Task: estimate the PBE+rVV10L result for fluorite-type PtAl₂ [Fm-3m] (remark: without LO-TO splitting).
Answer: highest Γ-point phonon frequency 291 cm-1

Q: What does DFT (PBEsol) give for Cs₂TeI₆ [Fm-3m] (+0.8% biaxial strain in the (001) plane) (remark: without LO-TO splitting)?
A: The highest Γ-point phonon frequency is 162 cm-1.

Q: What does r2SCAN meta-GGA give for halite (NaCl) (+1.5% biaxial strain in the (001) plane) (remark: without LO-TO splitting)?
A: The highest Γ-point phonon frequency is 192 cm-1.
When NaCl (Fm-3m) is measured, the highest zone-centre phonon is 164 cm⁻¹ (film, far-infrared transmission).

Task: estimate the r2SCAN meta-GGA result for CsCl-type YZn (+3% uniaxial strain along [001]) (remark: without LO-TO splitting).
Answer: highest Γ-point phonon frequency 145 cm-1

Task: estimate the DFT (PBEsol) result for HfWC [P3m1] (remark: without LO-TO splitting).
Answer: highest Γ-point phonon frequency 654 cm-1

Task: estimate the r2SCAN+rVV10 result for tetragonal CsAuCl₃ perovskite (remark: without LO-TO splitting).
Answer: highest Γ-point phonon frequency 330 cm-1

Q: What does EAM (force field) give for MoCoAgCu [F-43m] (remark: without LO-TO splitting)?
A: The highest Γ-point phonon frequency is 211 cm-1.

Task: estimate the r2SCAN+rVV10 result for ZrBr₄ [P2/c] (remark: without LO-TO splitting).
Answer: highest Γ-point phonon frequency 287 cm-1

Q: What does r2SCAN meta-GGA give for B2 AuZn (remark: without LO-TO splitting)?
A: The highest Γ-point phonon frequency is 136 cm-1.

Task: estimate the r2SCAN+rVV10 result for Tl2Se3 [C2/c] (remark: without LO-TO splitting).
Answer: highest Γ-point phonon frequency 245 cm-1

Q: What does DFT (PBEsol) give for sinoite (Si₂N₂O) (remark: without LO-TO splitting)?
A: The highest Γ-point phonon frequency is 1059 cm-1.

Q: What does DFT (PBEsol) give for chalcopyrite-type LiPN₂ (at 10 GPa) (remark: without LO-TO splitting)?
A: The highest Γ-point phonon frequency is 1068 cm-1.

Task: estimate the r2SCAN+rVV10 result for AgPbCl3 [R3c] (remark: without LO-TO splitting).
Answer: highest Γ-point phonon frequency 224 cm-1

Q: What does DFT (PBEsol) give for ordered Cd₀.₅Zn₀.₅O [R3m] (remark: without LO-TO splitting)?
A: The highest Γ-point phonon frequency is 540 cm-1.

Q: What does PET-OMat-S (machine-learned potential) give for YNbPd [I4mm] (remark: without LO-TO splitting)?
A: The highest Γ-point phonon frequency is 190 cm-1.

Q: What does PBE+D3(BJ) give for ordered CdS₀.₅Se₀.₂₅Te₀.₂₅ [Pm] (remark: without LO-TO splitting)?
A: The highest Γ-point phonon frequency is 267 cm-1.

Q: What does PET-OMat-S (machine-learned potential) give for TaAl [P-6m2] (remark: without LO-TO splitting)?
A: The highest Γ-point phonon frequency is 357 cm-1.

Q: What does DFT (PBEsol) give for BaZn [Pm-3m] (remark: without LO-TO splitting)?
A: The highest Γ-point phonon frequency is 108 cm-1.

Q: What does PET-OMat-S (machine-learned potential) give for MnFeNi₂ [P4mm] (remark: without LO-TO splitting)?
A: The highest Γ-point phonon frequency is 273 cm-1.

Task: estimate the PET-OMat-S (machine-learned potential) result for PtCuAl₂ [P4/mmm] (remark: without LO-TO splitting).
Answer: highest Γ-point phonon frequency 304 cm-1

Q: What does DFT-LDA give for NaAgSe [P4/nmm] (-1.5% biaxial strain in the (001) plane) (remark: without LO-TO splitting)?
A: The highest Γ-point phonon frequency is 177 cm-1.

Task: estimate the r2SCAN meta-GGA result for gamma TiAl (at 5 GPa) (remark: without LO-TO splitting).
Answer: highest Γ-point phonon frequency 335 cm-1

Q: What does SevenNet-0 (machine-learned potential) give for Ce₂YScO₆ [P3m1] (remark: without LO-TO splitting)?
A: The highest Γ-point phonon frequency is 445 cm-1.

Task: estimate the r2SCAN meta-GGA result for TiAgGa2 [P-6m2] (remark: without LO-TO splitting).
Answer: highest Γ-point phonon frequency 277 cm-1